A (11-20)-oriented surface of trigonal Mo2ZrSiC4 in P3m1 (6.8-Å-thick slab) was studied in HISS+SOC (remark: doubtful), where its surface electron affinity equals 3.91 eV. triclinic AgBaF5 in P-1 was studied in HSE06 hybrid DFT, where its theoretical least direct gap equals 2.98 eV and its theoretical band gap with spin-orbit coupling equals 2.98 eV. orthorhombic InKCs2Cl5 in Cmc21 was studied in r2SCAN+rVV10, where its states at the Fermi level per eV per atom of its element (In 5s) equals 0.32, its states at the Fermi level per eV per atom of its element (In 5p) equals 0.070 and its states at the Fermi level per eV per atom of its element (Cl 3p) equals 0.041. Within r2SCAN+SOC, hole carriers in tetragonal Bi2Ba5OSe in P4/mmm (remark: The undoped crystal's own electrons and holes change the coefficient by 10 μV/K or more up to 10¹⁸ per cm³ at 600 K and up to 10¹⁹ at 900 K, and the second set's often at heavier doping and lower temperature too. Those values hang on the gap, and on giving electrons and holes the same relaxation time. r2SCAN usually makes a gap too narrow. HSE06 gives these bands a gap of 0.44 eV) is found to have a Seebeck coefficient at 600 K (doping 1e+18 per cm³) of 237 μV/K, a Seebeck coefficient at 600 K (doping 1e+19 per cm³) of 218 μV/K and a Seebeck coefficient at 600 K (doping 1e+20 per cm³) of 65 μV/K. Within HSE06 hybrid DFT, monoclinic Mn3Sr2O8 in C2/m is found to have an electronic permittivity of 4.83, a refractive index of 2.20, a birefringence of 0.450, a reflectance below the gap of 0.140 and an electronic polarisability of 21.8 Å³ per formula unit. NiPd5Au2 in Pbam was studied in r2SCAN meta-GGA, where its volume equals 15.2 Å³/atom. A (100)-oriented surface of monoclinic HfSrGe2O7 in C2 (outermost layer GeO, subsurface O, from the bulk band edges) was studied in HSE06 hybrid DFT, where its surface electron affinity equals 3.25 eV. Within r2SCAN+rVV10 and r2SCAN, monoclinic ZnCdSe2 in Cm is found to have a strongest infrared line of 177 cm-1, a strongest infrared line's intensity of 133 km/mol, a total infrared intensity of 666 km/mol and a highest polar longitudinal frequency of 239 cm-1. Ba3CoC4 in C2/m was studied in DFT (PBEsol), where its lowest optical phonon at the zone centre (negative if imaginary) equals 61.88 cm⁻¹. Within HSE06+SOC, the Si0.5Ge0.5/Si0.375Ge0.625 heterojunction, strained to Si0.5Ge0.5 (001) is found to have a hole barrier from the first layer into the second of -0.134 eV, a theoretical first layer's gap of 0.968 eV and a theoretical second layer's gap of 0.936 eV. orthorhombic SnZnO2 in Pca21 was studied in r2SCAN with independent particles and HSE06's gap, where its Abbe number equals 11.6, its spread of the onset of absorption between polarisations equals 0.59 eV, its electronic permittivity by independent particles equals 4.55, its limiting solar efficiency of a film 500 nm thick equals 2.3 % and its absorption coefficient at 589 nm equals 0.00 per μm. Within r2SCAN meta-GGA, C on O's site in bixbyite In2O3 in Ia-3 (remark: the host may rearrange around C_O(+4)) is found to have a metastable transition level above valence band (+5/+4) of 0.19 eV. HgMnTe3O12 in P2 was studied in r2SCAN meta-GGA, where its largest atomic moment equals 2.44 μB, its magnetisation equals 0.00 T and its lead of parallel spins over the best other order equals -1 meV per magnetic atom. Within r2SCAN meta-GGA, cubic Ru2TaMg in Fm-3m is found to have a unscreened plasma energy of free electrons of 5.01 eV, a lowest plasmon of 19.62 eV, a sunlight absorbed by an opaque piece of 46 %, a daylight through a 10 nm film of 22 % and a mean interband ε2 from 800 to 2500 nm of 20. wurtzite BP in P63mc was studied in r2SCAN meta-GGA (remark: without LO-TO splitting), where its top optical phonon equals 815 cm-1. When BP (zinc blende, F-43m) is measured, the highest zone-centre phonon is 794 cm⁻¹ (300 K, Raman scattering). tetragonal BiGaPd2Hf2 in I-42d was studied in r2SCAN meta-GGA, where its static permittivity equals 24.0. a-Ge28Si24As8Se40 was studied in r2SCAN+rVV10 (remark: a learned potential made the glass), where its electronic dielectric constant equals 10.6 and its static dielectric constant equals 14.8. monoclinic NpIn2PbBr8 in P2/m was studied in r2SCAN+rVV10, where its energy of formation equals -1.14 eV/atom. Within DFT (PBEsol), Na2MnF6 in P-31m is found to have an elastic Debye temperature of 391.1 K. orthorhombic Ga6Au5Ca3 in Pmmn was studied in r2SCAN meta-GGA, where its volume equals 19.5 Å³/atom. monoclinic ZrCu2Ba2S5 in C2/m was studied in HSE06+SOC, where its undoped Seebeck coefficient with scattering by density of states (600 K) equals -237 μV/K and its undoped Seebeck coefficient with scattering by density of states (900 K) equals -244 μV/K. monoclinic Cu2Ni5La4 in P2/m was studied in r2SCAN meta-GGA, where its resistivity times mean free path along worst axis equals 29.9 ×10⁻¹⁶ Ω m². Within Hartree-Fock, tetragonal MgGeAs2 in I-42d (at a pressure of 3 GPa) is found to have a volume of 24.4 Å³/atom. Within r2SCAN meta-GGA, 27H-SiC in P3m1 is found to have a largest longitudinal e of 0.06 C/m², a largest longitudinal d of 0.1 pC/N, a largest shear d of 0.1 pC/N, a size of hydrostatic d of 0.1 pC/N, a largest longitudinal g of 1.2 mV m/N and a largest thickness coupling k2 of 0.0 %.